DFT results

SnMg2S4 (P4122) was studied in a hybrid's calculation of manganese's light (HSE06 ΔSCF on r2SCAN+U's structure, scaled to measurement), where its Mn²⁺ photoluminescence (PL) energy equals 2.09 eV.